First-principles data

Crystal	Space group	Method	Result	observed
PdY₄Te₂Se	P2/m	r2SCAN+rVV10	shear modulus 34.0 GPa; Young's modulus 87.2 GPa; Poisson ratio 0.28; density 6.20 g/cm³; hydrostatic bulk modulus 67.0 GPa; universal anisotropy index 1.2	-
Cs2CuTaSe4	Fddd	r²SCAN	shear modulus 5 GPa; Young's modulus 15 GPa	-
C₂₂H₃₄MnN₆O₁₂	P-1	r2SCAN+rVV10	shear modulus 9.1 GPa; Young's modulus 24.0 GPa; Poisson ratio 0.32; density 1.62 g/cm³; hydrostatic bulk modulus 20.6 GPa; universal anisotropy index 1.6	-
C₁₄H₁₀CuN₆O₄	Cc	r2SCAN+rVV10	shear modulus 5.8 GPa; Young's modulus 15.8 GPa; Poisson ratio 0.37; density 1.73 g/cm³; hydrostatic bulk modulus 20.3 GPa; universal anisotropy index 1.6	-
AgHg2InS4	Cm	r²SCAN	shear modulus 14 GPa; Young's modulus 39 GPa	-
ordered TiPdGa₀.₅Al₀.₅	P-6m2	r²SCAN	shear modulus 55.7 GPa; Young's modulus 148 GPa; Poisson ratio 0.33; density 7.34 g/cm³; hydrostatic bulk modulus 143 GPa; universal anisotropy index 0.84	-
neodymium nickel germanide (NdNiGe₂)	Cmcm	r²SCAN	shear modulus 55 GPa; Young's modulus 140 GPa	-
Y5Cu2Te	I4/mcm	r²SCAN	shear modulus 27.6 GPa; Young's modulus 71.9 GPa; Poisson ratio 0.30; density 5.71 g/cm³; hydrostatic bulk modulus 60.4 GPa; universal anisotropy index 0.47	-
CdZn3Sb8O16	C2	r2SCAN+rVV10	shear modulus 16 GPa; Young's modulus 42 GPa	-
CuAuSi2	P2/m	r²SCAN	shear modulus 43.6 GPa; Young's modulus 114 GPa; Poisson ratio 0.31; density 7.64 g/cm³; hydrostatic bulk modulus 78.7 GPa; universal anisotropy index 3.4	-
C15 Mg₂Gd	-	r²SCAN	shear modulus 23.5 GPa; Young's modulus 59.4 GPa; Poisson ratio 0.27; density 4.30 g/cm³; hydrostatic bulk modulus 42.4 GPa; universal anisotropy index 0.18	-
lithium hafnium nitride (Li₁₅Hf₈N₁₆)	P3m1	r²SCAN	shear modulus 113 GPa; Young's modulus 269 GPa	-
europium magnesium silicide (EuMgSi)	Pnma	r²SCAN	shear modulus 36.8 GPa; Young's modulus 88.6 GPa; Poisson ratio 0.21; density 4.76 g/cm³; hydrostatic bulk modulus 49.6 GPa; universal anisotropy index 0.60	-
intermetallic Y₃IrAu₂	P4/mmm	r²SCAN	shear modulus 33.0 GPa; Young's modulus 89.8 GPa; Poisson ratio 0.36; density 10.7 g/cm³; hydrostatic bulk modulus 106 GPa; universal anisotropy index 0.31	-
FeIr4Zn2Ge	P4/mmm	r²SCAN	shear modulus 103 GPa; Young's modulus 272 GPa; Poisson ratio 0.32; density 15.7 g/cm³; hydrostatic bulk modulus 249 GPa; universal anisotropy index 0.17	-
intermetallic FeRh₃Al₄	Im-3m	r²SCAN	shear modulus 124 GPa; Young's modulus 308 GPa	-
57R-SiC	R3m	r²SCAN	shear modulus 203 GPa; Young's modulus 469 GPa; Poisson ratio 0.16; density 3.22 g/cm³; hydrostatic bulk modulus 228 GPa; universal anisotropy index 0.11	SiC (6H, P63mc): density 3.21 g/cm³ (calculated from cell, X-ray); SiC (phase not stated): shear modulus 168 GPa (298 K), Poisson's ratio 0.14 (ceramic), bulk modulus 226 GPa (ceramic, ultrasonic pulse-echo); SiC (α, P63mc): Young's modulus 420 GPa (ceramic, pressureless sintered, about 96-99% dense, with sintering additives)
AgInS₂O₈	R-3	r²SCAN	shear modulus 24.4 GPa; Young's modulus 61.9 GPa; Poisson ratio 0.27; density 4.67 g/cm³; hydrostatic bulk modulus 40.5 GPa; universal anisotropy index 0.75	-
magnesium manganese sulfide (Mg₃MnS₄)	P2/c	r²SCAN	shear modulus 54.3 GPa; Young's modulus 133 GPa; Poisson ratio 0.23; density 3.02 g/cm³; hydrostatic bulk modulus 80.8 GPa; universal anisotropy index 0.01	-
Ni4SnAs3	Imm2	r²SCAN	shear modulus 56.4 GPa; Young's modulus 150 GPa; Poisson ratio 0.33; density 8.16 g/cm³; hydrostatic bulk modulus 143 GPa; universal anisotropy index 0.30	-
intermetallic La₃Al	I4/mmm	GGA-PBEsol	shear modulus 23 GPa; Young's modulus 58 GPa	-
C₆H₄CsNO₃	P2₁/c	r2SCAN+rVV10	shear modulus 6.5 GPa; Young's modulus 17.5 GPa; Poisson ratio 0.35; density 2.48 g/cm³; hydrostatic bulk modulus 17.2 GPa; universal anisotropy index 2.6	-
YbSeO₃F	P2₁/c	r²SCAN	shear modulus 48.1 GPa; Young's modulus 118 GPa; Poisson ratio 0.22; density 6.74 g/cm³; hydrostatic bulk modulus 66.6 GPa; universal anisotropy index 0.64	-
BaPb3Te4	R-3m	r2SCAN+rVV10	shear modulus 24 GPa; Young's modulus 59 GPa	-
Cs2PtSb2	Cmcm	r2SCAN+rVV10	shear modulus 8.2 GPa; Young's modulus 21.4 GPa; Poisson ratio 0.31; density 6.10 g/cm³; hydrostatic bulk modulus 17.9 GPa; universal anisotropy index 0.77	-
Tb2YN	P-3m1	r²SCAN	shear modulus 31 GPa; Young's modulus 79 GPa	-
alpha-quartz SiO₂	-	r2SCAN+U	shear modulus 44 GPa; Young's modulus 96 GPa	shear modulus 44.3 GPa (295 K, Voigt-Reuss-Hill average of measured elastic constants), Young's modulus 76 GPa (quartz, single crystal, whisker, along whisker axis)
Mn3FeAsP3	Pm	r²SCAN	shear modulus 99.3 GPa; Young's modulus 220 GPa; Poisson ratio 0.11; density 6.26 g/cm³; hydrostatic bulk modulus 91.0 GPa; universal anisotropy index 0.39	-
manganese germanide (Mn₃Ge)	Pm-3n	r²SCAN	shear modulus 63.9 GPa; Young's modulus 151 GPa; Poisson ratio 0.18; density 7.04 g/cm³; hydrostatic bulk modulus 78.8 GPa; universal anisotropy index 0.40	Mn3Ge (hexagonal kagome, antiferromagnetic, P63/mmc): bulk modulus 65.9 GPa (single crystal, 300 K, resonant ultrasound spectroscopy)
VO(AsO4)	Cc	r²SCAN	shear modulus 19 GPa; Young's modulus 46 GPa	-
LaY2H6	I4/mmm	r²SCAN	shear modulus 50 GPa; Young's modulus 124 GPa	-
SrGeRuO₆	P-31c	r²SCAN	shear modulus 39.5 GPa; Young's modulus 105 GPa; Poisson ratio 0.33; density 4.96 g/cm³; hydrostatic bulk modulus 96.1 GPa; universal anisotropy index 2.2	-